DFT results

Calculations on ordered InAs0.75Sb0.25 (No. 8) (+1% biaxial strain in the (001) plane) with DFT (PBEsol) yield a calculated band gap of 0.0 eV.
Experimentally, CuTi (amorphous) at ambient pressure has a density of 6.25 g/cm³. Experimentally, CuTi (γ, B11, P4/nmm) at ambient pressure has a = 3.11, c = 5.89 Å. With DFT (PBEsol), we obtain for gamma-CuTi (No. 129) (at 3 GPa) a lattice constant a of 3.057 Å, a lattice constant c of 5.800 Å, a density of 6.825 g/cm³, a mean distance to the nearest neighbour of 2.548 Å, a shortest distance from Ti to its first shell of neighbours of 2.588 Å and a longest distance from Ti to its first shell of neighbours of 3.105 Å.
Calculations on AlTeI7 (No. 2) with HSE06 hybrid DFT yield a calculated band gap of 2.2 eV.
Calculations on SnMg2GeP4 (No. 82) with r2SCAN meta-GGA yield an electronic permittivity of 8.28, a lowest optical vibration at Γ of 101 cm⁻¹ and a highest vibration at Γ, with the longitudinal shift of 404 cm⁻¹.
When unstrained BeTe (F-43m) is measured, the smallest direct gap is 4.2 eV. Calculations on BeTe (F-43m) (+1% uniaxial strain along [111]) with GW (G₀W₀@PBEsol) yield a calculated smallest direct gap of 4.465 eV.
With r2SCAN meta-GGA, we obtain for NaPdAg (Imma) a density of 6.82 g/cm³ and a states at Fermi level of 0.29 per eV per atom.
With r2SCAN meta-GGA, we obtain for ScHfNi2 (Fm-3m) a density of 9.03 g/cm³, an energy above competing phases of 54 meV/atom, a cohesive energy of 5.35 eV/atom and a states at Fermi level of 0.75 per eV per atom.
Calculations on La3ScO6 (Ia-3) with r2SCAN meta-GGA yield a volume of 17 Å³/atom.
Calculations on AcSbO4 (No. 88) with r2SCAN meta-GGA yield a density-of-states mass of the electrons of 0.40 mₑ, an electron mass in the lightest direction of 0.40 mₑ, an electron mass in the heaviest direction of 0.41 mₑ, an electrons' distance to the next band at their edge of 2.13 eV, a density-of-states mass of the holes of 21.46 mₑ and a hole mass in the lightest direction of 6.72 mₑ.
Calculations on LiScO2 (lithium scandate) (No. 156) (on the lattice of LiAlO2) with DFT (PBE) (remark: without LO-TO splitting) yield a highest zone-center phonon frequency of 749 cm-1.
With r2SCAN meta-GGA, we obtain for Pd2SrSb2 (No. 129) a net magnetic moment of 0.0 μB/atom.
Measurements on PdKF3 (Pnma) find a density of 4.4 g/cm³ (orthorhombic, GdFeO3 type, calculated from X-ray cell). Calculations on PdKF3 (No. 62) with r2SCAN meta-GGA yield a density of 4.42 g/cm³, an energy above competing phases of -27 meV/atom and a cohesive energy of 3.65 eV/atom.
Calculations on half-Heusler TiPtSn (F-43m) with r2SCAN meta-GGA yield a formation energy of -0.9 eV/atom.
Calculations on SrY2Zn2Bi4 (P63/mmc) with r2SCAN meta-GGA yield a density of 7.40 g/cm³, an energy above competing phases of 106 meV/atom, a cohesive energy of 3.10 eV/atom and a states at Fermi level of 0.07 per eV per atom.
With r2SCAN meta-GGA, we obtain for FeNi6Ge (Fm-3m) a largest atomic moment of 3.25 μB, a magnetisation of 0.81 T, a size of the spin polarisation at Fermi level of 55 % and a lead of parallel spins over the best other order of 34 meV per magnetic atom.
With HSE06 hybrid DFT, we obtain for HfCdLi2S4 (No. 31) a calculated band gap of 3.9 eV.
With r2SCAN meta-GGA, we obtain for OsLaSi (No. 129) a net magnetic moment of 0.0 μB/atom.
Calculations on LiCdBO3 (lithium cadmium borate) (No. 2) with DFT (PBE) yield a formation energy of -2.0 eV/atom.
Calculations on TaAl2RbTe6 (No. 1) with r²SCAN+rVV10 yield a density of 5.03 g/cm³, an energy above competing phases of 116 meV/atom and a cohesive energy of 3.70 eV/atom.
Calculations on Y3Rh2B14 (P2/m) with r2SCAN meta-GGA yield a volume of 10 Å³/atom.
Calculations on ScRhH2 (P4/mmm) with r2SCAN meta-GGA yield a calculated band gap of 0.0 eV.
When LaLuO3 (Pnma) is measured, the optical gap is 5.6 eV (at an unstated temperature, on a single crystal). Calculations on LaLuO3 (lanthanum lutetium oxide) (No. 156) with PBE0 yield a calculated widest gap near the Fermi level of 6.112 eV and a calculated gap between filled and empty levels of 6.112 eV.
With r2SCAN meta-GGA, we obtain for Li7LaP2 (R-3m) a net magnetic moment of 0.0 μB/atom.
With vdW-DF3-opt2, we obtain for KRbO (No. 166) an energy above competing phases of 29 meV/atom.
With the RPA on formation and cohesion (on PBEsol's orbitals), we obtain for GaAuMg (No. 189) a cohesive energy by the RPA of 2.85 eV per atom and a formation energy by the RPA of -0.44 eV per atom.
With DFT (PBEsol), we obtain for Ga2InAs3 (No. 186) a volume of 25 Å³/atom.
Calculations on CdAsTe3 (No. 12) with MACE-MPA-0 (machine-learned potential) (remark: doubtful: it includes the strain energy of another functional's geometry) yield a formation energy of 0.0 eV/atom.
With r2SCAN meta-GGA, we obtain for Pt3Rb2Se4 (No. 69) a net magnetic moment of 0.0 μB/atom.
Calculations on RhIn (No. 221) (on the lattice of YRh) with DFT-LDA yield a density of states within about 0.2 eV of the Fermi level of 0.674 states/eV per atom, a mean Fermi velocity of 3.693 10⁵ m/s, a Drude plasma energy (mean over directions) of 4.497 eV and a resistivity times mean free path, ρλ (mean over directions) of 12.51 10⁻¹⁶ Ω m².
With DFT (PBEsol), we obtain for Ta2NbRu3 (P4/mmm) a bulk modulus of 246 GPa.
With DFT (PBEsol), we obtain for ordered Cd0.5Mg0.5Se (No. 156) (remark: without LO-TO splitting) a highest zone-center phonon frequency of 270 cm-1.
Experiment gives AgSbS2 (C2/c) a volume of 23.17 Å³/atom (diffraction). Calculations on AgSbS2 (silver antimony sulfide) (No. 11) with r²SCAN+rVV10 yield a volume of 22 Å³/atom.